{"formula": "monoclinic HfTaV₂C₄", "sg": "C2/m, monoclinic", "case": "+4.5% uniaxial strain along [100]", "xc": "r²SCAN", "maximum distance from Hf to its first-shell neighbors [Å]": 2.277, "average Poisson strain [%]": -0.912}
{"formula": "tetragonal CuAlTeO₆", "sg": "P4₂nm, tetragonal", "xc": "r²SCAN", "θCW [K]": -112}
{"formula": "tetragonal Ca₂Rh₅Ga₂Si", "sg": "P4/mbm, tetragonal", "xc": "r²SCAN", "N(EF) [per eV per atom]": 0.26}
{"formula": "triclinic C₂₀H₁₈N₂O₈", "sg": "P1̄, triclinic", "xc": "r2SCAN+rVV10", "2p orbital population per N atom (occupied states)": 3.4, "occupied N 2p band center relative to the valence band maximum [eV]": -6.33}
{"formula": "orthorhombic Na₂PbCl₄", "sg": "Cmmm, orthorhombic", "xc": "r²SCAN", "reciprocal of the direction-averaged inverse hole effective mass [m₀]": 1.742}
{"formula": "bilayer with MoTeSe on top of hafnium disulfide", "xc": "r2SCAN+rVV10 with HSE06 band edges", "conduction band discontinuity ΔEc (positive if higher in MoTeSe) [eV]": 0.643}
{"formula": "α-Ga₂O₃(0001) covered by gold", "expt.": "Au on Ga2O3 (β): Schottky barrier for electrons = 1.98 eV (C-V)", "xc": "r2SCAN with HSE06 band edges", "remark": "this method failed its lab check", "Schottky barrier to the conduction band [eV]": 2.82, "Schottky barrier to the valence band [eV]": 1.81}
{"formula": "trigonal TiAl₂Si₂", "sg": "P3̄m1, trigonal", "xc": "LDA", "electronic DOS in a window of about ±0.2 eV centered on the Fermi energy [states/eV per atom]": 0.317}
{"formula": "C4H7N2O3PZn", "sg": "P212121", "xc": "r2SCAN+rVV10", "minimum carbon–hydrogen bond distance d_min [Å]": 1.08, "minimum carbon–nitrogen bond distance d_min [Å]": 1.33, "minimum phosphorus–hydrogen bond distance d_min [Å]": 1.41, "minimum phosphorus–oxygen bond distance d_min [Å]": 1.53, "minimum zinc–oxygen bond distance d_min [Å]": 1.93}
{"formula": "rhombohedral ErY₃S₆", "sg": "R3̄, rhombohedral", "xc": "HSE06", "remark": "4f levels left out", "calculated Eg^dir [eV]": 3.64}
{"formula": "cubic Na₃GaH₆", "sg": "Fm3̄m, cubic", "xc": "r²SCAN", "formation energy per atom [eV atom⁻¹]": -0.10}
{"formula": "monoclinic BaSn(AsO₄)₂", "sg": "C2/m, monoclinic", "xc": "r²SCAN", "B/G": 1.63, "longitudinal sound velocity vL [km/s]": 4.68, "shear sound velocity [km/s]": 2.72, "mean sound velocity vm [km/s]": 3.01, "T_Debye [K]": 362, "lower limit of lattice thermal conductivity [W m-1 K-1]": 0.92}
{"formula": "tetragonal Sr₂FePt₄Ge₃", "sg": "P4̄m2, tetragonal", "xc": "r²SCAN", "formation energy per atom [eV atom⁻¹]": -0.75}
{"formula": "amorphous Zn80W20 oxide", "xc": "r2SCAN+rVV10", "remark": "a learned potential made the glass; this method failed its lab check; its conductivities tend to be low", "100 K thermal conductivity by the Allen-Feldman (AF) method [W m-1 K-1]": 0.387, "150 K thermal conductivity by the Allen-Feldman (AF) method [W m-1 K-1]": 0.483, "200 K thermal conductivity by the Allen-Feldman (AF) method [W m-1 K-1]": 0.546, "250 K thermal conductivity by the Allen-Feldman (AF) method [W m-1 K-1]": 0.588, "400 K thermal conductivity by the Allen-Feldman (AF) method [W m-1 K-1]": 0.655, "500 K thermal conductivity by the Allen-Feldman (AF) method [W m-1 K-1]": 0.676}
{"formula": "cubic Ba₂RuBO₆", "sg": "Fm3̄m, cubic", "xc": "r²SCAN", "remark": "not the ground state", "maximum atom-resolved spin moment [Bohr magnetons]": 1.613}
{"formula": "orthorhombic KAg₂TaSe₄", "sg": "Ama2, orthorhombic", "xc": "r2SCAN+rVV10", "hole effective mass along the a axis [m₀]": 0.71, "m*h,b [m₀]": 2.6, "hole effective mass along [001] [m₀]": 2.8}
{"formula": "orthorhombic KSiF₅", "sg": "Imm2, orthorhombic", "xc": "r²SCAN", "formation energy relative to the convex hull [meV atom⁻¹]": 35, "atomization energy per atom [eV atom⁻¹]": 4.79, "crystal density [g/cm^3]": 2.30}
{"formula": "triclinic C₂₄H₃₄Cl₂N₄NiO₄P₂S₄", "sg": "P1̄, triclinic", "xc": "r2SCAN+rVV10", "minimum nitrogen–hydrogen bond distance d_min [Å]": 1.02, "minimum hydrogen–carbon bond distance d_min [Å]": 1.08, "minimum nitrogen–carbon bond distance d_min [Å]": 1.32, "C–C nearest-neighbor distance [Å]": 1.39, "minimum carbon–oxygen bond distance d_min [Å]": 1.45, "minimum phosphorus–oxygen bond distance d_min [Å]": 1.58}
{"formula": "orthorhombic FeNi₃", "sg": "Imm2, orthorhombic", "xc": "r²SCAN", "absorption cross section per particle volume (C_abs/V) for a small sphere immersed in water, 400 to 700 nm [μm²/μm³]": 13, "absorption cross section per particle volume (C_abs/V) for a small sphere immersed in water, 700 to 1350 nm [μm²/μm³]": 4.1}
{"formula": "Ta₅₀Y₅₀ metallic glass", "xc": "r²SCAN", "remark": "a learned potential made the glass", "mass per unit volume [g/cm^3]": 8.819, "mean number of nearest neighbours": 12.09, "average bond length [Å]": 3.277, "formation energy E_f [eV atom⁻¹]": 0.302}
{"formula": "orthorhombic BaSm₂O₄", "sg": "Pnma, orthorhombic", "xc": "r²SCAN", "5p orbital population per Ba atom (occupied states)": 5.9, "occupied Ba 5p band center relative to the valence band maximum [eV]": -10.75, "5d orbital population per Sm atom (occupied states)": 1.3, "occupied Sm 5d band center relative to the valence band maximum [eV]": -1.81, "2p orbital population per O atom (occupied states)": 5.0, "occupied O 2p band center relative to the valence band maximum [eV]": -1.21}
{"formula": "C9H12Cl2CuN4", "sg": "P-1", "xc": "r2SCAN+rVV10", "magnetization [T]": 0.041}
{"formula": "GdCuS2", "sg": "P21/c", "xc": "r²SCAN", "formation energy relative to the convex hull [meV atom⁻¹]": 0.0, "atomization energy per atom [eV atom⁻¹]": 5.05, "crystal density [g/cm^3]": 6.24}
{"formula": "VCrFe6", "sg": "Pm-3", "xc": "r²SCAN", "wavelength of the dip in R(λ) [nm]": 440, "reflectance at the dip minimum [%]": 54}
{"formula": "cubic Fr₂NaBiBr₆", "sg": "Fm3̄m, cubic", "xc": "r2SCAN+rVV10 shifted to the HSE06 gap", "photon energy hν at the 10 per micron onset of direct absorption [eV]": 4.23, "direct absorption coefficient at 589 nm [per μm]": 0.00, "ideal solar cell efficiency η (thickness L = 0.5 μm, direct absorption) [%]": 0.0}
{"formula": "In2Ga2Se3Te", "sg": "Pm", "case": "sheet, 2 layers", "xc": "vdW-DF", "cleavage energy Ecl [J m⁻²]": 0.20}
{"formula": "CuCrSbO6", "sg": "P42nm", "xc": "r2SCAN+U", "hole effective mass in the ab plane [m₀]": 3.7, "hole effective mass along [001] [m₀]": 15}
{"formula": "orthorhombic IrAlS", "sg": "Pmn2₁, orthorhombic", "xc": "mBJ", "reciprocal of the direction-averaged inverse hole effective mass [m₀]": 0.485}
{"formula": "tetragonal BeZnSi₂As₄", "sg": "I4̄, tetragonal", "case": "missing As atom", "xc": "r2SCAN with HSE06 band edges", "zero-phonon line (ZPL) for electron capture at q = 0 [eV]": 1.04, "reorganization energy for electron capture by the q = 0 defect [eV]": 0.29, "average phonon energy ⟨ħω⟩ for electron trapping at a defect of charge 0 [meV]": 28, "lower-bound Huang-Rhys factor for capture of an electron by the defect with charge 0": 10.2, "classical NMP barrier (e⁻ capture, initial charge state 0) [eV]": 0.49, "free-to-bound emission peak (radiative electron capture, initial q = 0) [eV]": 0.75}
{"formula": "orthorhombic ferrous telluride", "sg": "Cmme, orthorhombic", "expt.": "FeTe (P63/mmc): volume = 17.67 Å³/atom (diffraction)", "xc": "r2SCAN+rVV10", "cell volume per atom [Å3/atom]": 25.1}
{"formula": "trigonal NaCaCeBr₆", "sg": "P3̄1c, trigonal", "xc": "r2SCAN+U", "formation energy relative to the convex hull [meV atom⁻¹]": 19, "crystal density [g/cm^3]": 3.66}
{"formula": "monoclinic La₆Ag₃Au", "sg": "P2₁/m, monoclinic", "xc": "r²SCAN", "cell volume per atom [Å3/atom]": 29.8}